Q: What does HSE06 hybrid DFT give for CsLiNpBr5 [P-1]?
A: The calculated least direct gap is 3.55 eV.

Experiment gives USi2 (phase not stated) a work function of 3 eV (thermionic emission).
Task: estimate the DFT (PBEsol) result for the (100) surface of USi2 [I41/amd] (3.8 Å film).
Answer: work function 3.6 eV

Task: estimate the r2SCAN meta-GGA result for Sc2HfPt3Ge3 [Amm2].
Answer: unscreened plasma energy of free electrons 2.93 eV, least unscreened plasma energy over polarisations 2.07 eV, lowest plasmon 16.58 eV, sunlight absorbed by an opaque piece 52 %, daylight through a 10 nm film 29 % and width of hyperbolic range 0.00 eV

Task: estimate the r2SCAN meta-GGA result for F substituting for O in ilmenite CdSnO3 [R-3] (1 in 24).
Answer: substitution energy -0.3 eV

Experimentally, LiNbO3 (R3c) has a shear modulus of 66.2 GPa (trigonal, single crystal, 293 K, Hill average of single-crystal constants, adiabatic, resonance), a Young's modulus of 170 GPa, a Poisson's ratio of 0.258 (trigonal, single crystal, 293 K, Hill average of single-crystal constants, adiabatic, resonance), a C11 of 203 GPa (trigonal, 298 K), a C12 of 55.6 GPa (single crystal, congruent composition) and a C13 of 75.1 GPa (trigonal ferroelectric, point group 3m, single crystal, 298 K, impedance spectroscopy resonance).
Q: What does BEEF-vdW give for ferroelectric LN?
A: The isotropic shear modulus is 50.5 GPa, the isotropic Young's modulus is 130 GPa, the isotropic Poisson's ratio is 0.288, the elastic constant C11 is 181 GPa, the elastic constant C12 is 63.8 GPa and the elastic constant C13 is 56.2 GPa.

Q: What does r2SCAN meta-GGA give for SrGeSeO6 [P312]?
A: The field gradient Vzz (Sr) is -8.08 ×10²¹ V/m², the field gradient's asymmetry (Sr) is 0.00, the quadrupole coupling size (Sr) is 59.6 MHz, the highest NQR line (Sr) is 9.93 MHz, the field gradient Vzz (Ge) is 1.78 ×10²¹ V/m² and the field gradient's asymmetry (Ge) is 0.00.

Task: estimate the r2SCAN meta-GGA result for Rh2IrPt [Pmmm].
Answer: volume 14 Å³/atom

Task: estimate the r2SCAN meta-GGA result for VBO4 [P-1].
Answer: mean Bader charge (V) 2.34 e, mean Bader charge (B) 2.45 e and mean Bader charge (O) -1.20 e

Task: estimate the r2SCAN meta-GGA result for glassy Zr72Fe28 (at.%) (remark: a learned potential made the glass).
Answer: density 6.810 g/cm³, mean coordination 12.344, mean bond length 3.049 Å and formation energy 0.102 eV/atom

Q: What does r2SCAN meta-GGA give for Rh2GaB2 [I4/mmm]?
A: The states at the Fermi level is 0.31 per eV per atom.

Task: estimate the r2SCAN+rVV10 result for CsBiBeTe3 [P21/m].
Answer: energy above hull 41 meV/atom, cohesive energy 3.06 eV/atom, density 5.50 g/cm³ and formation energy with spin-orbit coupling -0.562 eV/atom

Q: What does r2SCAN meta-GGA give for a random alloy of Ti3.75Sc1.25Ge4 [Pnma]?
A: The formation energy is -0.7 eV/atom.

Task: estimate the r2SCAN meta-GGA result for Ta5W4 [I4/mmm].
Answer: elastic constant (C11) 363 GPa, elastic constant (C12) 190 GPa, elastic constant (C13) 183 GPa, elastic constant (C33) 371 GPa, elastic constant (C44) 62.8 GPa and elastic constant (C66) 64.9 GPa

Q: What does r2SCAN with HSE06's shift give for In17Te83 glass (at.%) (remark: a learned potential made the glass)?
A: The refractive index at 1550 nm is 4.504.

Q: What does r2SCAN meta-GGA give for La6Co2In [C2/m]?
A: The reflectance (450 nm) is 58 %, the reflectance (550 nm) is 59 %, the reflectance (633 nm) is 60 % and the reflectance (650 nm) is 59 %.

Q: What does r2SCAN+rVV10 and r2SCAN give for Sb2S3 [P-1]?
A: The electron Frohlich coupling is 0.901, the electron polaron binding is 28 meV, the electron polaron mass is 0.64 m_e, the hole Frohlich coupling is 1.18, the hole polaron binding is 36 meV and the hole polaron mass is 1.4 m_e.

Q: What does HSE06 hybrid DFT give for Ge2Te5 [C2/m]?
A: The calculated smallest direct gap is 0.725 eV.

Q: What does r2SCAN meta-GGA give for Na(O2)2 [P4/mbm]?
A: The mean electron effective mass is 9.30 m_e.

Task: estimate the r2SCAN meta-GGA result for Ir4Ga8B [I41/acd].
Answer: bulk modulus 182 GPa

Q: What does r2SCAN with HSE06 band edges give for silicon-site phosphorus in Ge3SiO8 [P3221] (remark: further charges may be stable)?
A: The emission width at 300 K (hole capture at charge 0) is 0.95 eV.

Q: What does r2SCAN with HSE06 band edges give for interstitial H in CuMgVO4 [Cmcm]?
A: The emission width at 300 K (hole capture at charge 0) is 0.51 eV.

Task: estimate the r2SCAN meta-GGA result for La5Si3 on a Si(111) substrate, with segregated Te.
Answer: interface energy -0.55 J/m²

Task: estimate the HSE06 hybrid DFT result for Ti8ON4 [P-4m2].
Answer: calculated band gap 0.0 eV

Task: estimate the HISS+SOC result for AlInGa2As3Sb [Amm2] (+1.5% biaxial strain in the (001) plane).
Answer: calculated band gap 0.6 eV